Sr₂BiSb₂ (Immm) by r²SCAN+rVV10 (remark: metallic, and in good metals electrons carry most of the heat) → B/G 1.98, longitudinal elastic wave velocity (vl) 3.38 km/s, transverse sound velocity 1.86 km/s, Debye velocity 2.07 km/s, Debye temp. 192 K, κL,min 0.38 W m-1 K-1
Ta10Ge7 (P-31m) by r²SCAN → interband imaginary permittivity ε″ at 3 eV 16, interband imaginary permittivity ε″ at 5 eV 12
C₈H₆O₂N₂S₄ (P-1) by r²SCAN+rVV10 → cell volume per atom 12.0 Å3/atom; vs experiment: volume = 12.81 Å³/atom (298 K, diffraction)
ordered LiAl₀.₅Ga₀.₅S₁.₅Se₀.₅ (P1) by PET-OMat-S+D3(BJ) (machine-learned potential) → cell volume per atom 20.1 Å3/atom
Mo₃W/a-Al₂O₃ stack by r²SCAN with HSE06 band edges (remark: a learned potential made the glass; doubtful) → p-type Schottky barrier height 4.283 eV
La5Ge2Te2 (Cmce) by r²SCAN+rVV10 → average QTAIM atomic volume of La 25.5 Å^3, average QTAIM atomic volume of Ge 32.6 Å^3, average QTAIM atomic volume of Te 42.8 Å^3
NbPt₂ (Immm) by r²SCAN → ΔEf -0.78 eV atom⁻¹
Ti3Mo (Cmcm) by GGA-PBEsol → cell volume per atom 15.9 Å3/atom
Hf3Ni (Cmcm) by r²SCAN → Hf 5d partial density of states at the Fermi level per eV per Hf atom 1.10, Ni 3d partial density of states at the Fermi level per eV per Ni atom 0.38
PtF4 (Fdd2), Tm on Pt's site by r²SCAN with HSE06 band edges (remark: further charges may be stable) → number of unpaired electrons outside 4f shells in charge state 0 1, number of unpaired electrons outside 4f shells in charge state -1 0.00
Y4AlSe2 (P21/m), neutral Y vacancy (next to 2 Al and 2 Se), 28-atom cell by GGA-PBEsol (remark: doubtful: it relaxed to a cell whose proportions differ from the given one's by over 8%) → density of states N(E) averaged over approximately EF ± 0.4 eV 0.702 states/eV per atom
(10-10) Zr₄SiC₃ surface (P6₃/mmc), Si (out of Zr₂SiC₂) termination above 2 Zr (out of Zr₄C₂), 2 C (out of Zr₂SiC₂), Zr₂Si (out of Zr₂SiC₂), Zr₂C₂ (out of Zr₄C₂), Zr₂C₂ (out of Zr₂SiC₂) and Zr₂SiC₂ by r²SCAN → vertical relaxation of surface silicon (negative towards the centre of the slab) -0.84 Å
Ho₃TlS (Pnma) by Meep, on r²SCAN → WGP ER (λ = 365 nm) 16.7 dB, wire-grid polarizer transmittance at 365 nm 64 %
HfTeH2 (R3m) by GGA-PBEsol (remark: doubtful: the gap is so narrow that the bands may be inverted) → hole eff. mass (directional harmonic avg.) 0.246 m_e
Cs₃Sr₂Br₇ (I4/mmm) by HSE → calculated bandgap energy 5.43 eV
ScTiGe (P-62m) by r²SCAN → average net Bader charge per Sc atom 1.43 e, average net Bader charge per Ti atom 0.83 e, average net Bader charge per Ge atom -2.26 e